{"compound": "AlAsBN", "space_group": "#160", "system": "under uniaxial strain of -2% in the [0001] direction", "method": "PBEsol", "lattice parameter a [angstrom]": 3.254, "c lattice constant [angstrom]": 15.92, "ρ [g/cm³]": 4.325, "⟨d_NN⟩ [angstrom]": 1.783, "shortest Al–neighbor distance in the first coordination shell [angstrom]": 1.948, "maximum distance from Al to its first-shell neighbors [angstrom]": 1.948}
{"compound": "Tl2CdF4", "space_group": "C2/m", "method": "HSE06", "calculated energy band gap [eV]": 3.76}
{"compound": "Ca4Fe2O7", "space_group": "C2/m", "method": "r2SCAN+U", "V/N [Å3/atom]": 12.7}
{"compound": "Li₂LuMg", "space_group": "#225", "method": "PBE", "calculated energy band gap [eV]": 0.00}
{"compound": "graphite (C)", "space_group": "#194", "method": "GFN1-xTB (tight binding)", "V/N [Å3/atom]": 8.5, "experimental value": "volume = 8.82 Å³/atom (diffraction)"}
{"compound": "LiSrHS", "space_group": "P4/nmm", "method": "r²SCAN", "ρ [g/cm³]": 3.07, "formation energy with respect to competing phases [meV/atom]": 29, "atomization energy per atom [eV atom⁻¹]": 3.60}
{"compound": "orthorhombic Ba₂O₄Si", "space_group": "#62", "method": "a learned potential, on slabs that it relaxed and DFT didn't", "⟨γ⟩_Wulff (MLIP-relaxed slabs, not DFT-relaxed) [J/m^2]": 0.91, "area fraction of the dominant facet family in the Wulff shape (MLIP-relaxed slabs, no DFT relaxation) [%]": 24, "flatness of the equilibrium crystal shape from slabs relaxed with a machine-learning potential rather than DFT": 1.13, "elongation of the Wulff construction from slabs optimized with a machine learning interatomic potential but not with DFT": 1.03, "ECS sphericity from MLFF-relaxed slabs without DFT relaxation": 0.94}
{"compound": "rock-salt BaTe", "space_group": "Fm-3m", "system": "+1.5% uniaxial strain along [110]", "method": "GW (G0W0 from PBE)", "calculated minimum direct band gap [eV]": 2.882}
{"compound": "Hg₃Se₄Tl₂", "space_group": "#21", "method": "r2SCAN+rVV10", "net magnetization [μ_B/atom]": 0.00}
{"compound": "Bi₂BrLaO₄", "space_group": "#123", "method": "SCAN", "calculated minimum direct band gap [eV]": 1.998}
{"compound": "CaFPZn", "space_group": "#166", "system": "temperature: 300", "method": "Boltzmann equation in PET-MAD, on a structure that the potential relaxed and DFT didn't", "MLIP-BTE ⟨κ_lat⟩ at 300 K [W/m·K]": 4.74, "BTE-calculated κ_latt in the direction of easiest heat flow at 300 K (ML interatomic potential) [W/m·K]": 5.34, "Boltzmann-transport lattice thermal conductivity κ_l along the poorest-conducting direction at 300 K from a machine-learned force field [W/m·K]": 3.54, "MLIP-based Boltzmann-transport lattice thermal conductivity anisotropy (highest/lowest direction) at 300 K": 1.51, "isotropic average of κ_l at 300 K in the absence of isotopic disorder (MLFF-based Boltzmann transport calculation) [W/m·K]": 4.83, "avg. phonon linewidth/frequency (300 K, BTE, ML potential) [%]": 2.4}
{"compound": "Na2Sr2NCl3", "space_group": "R-3m", "method": "PBE0", "calculated energy band gap [eV]": 3.49}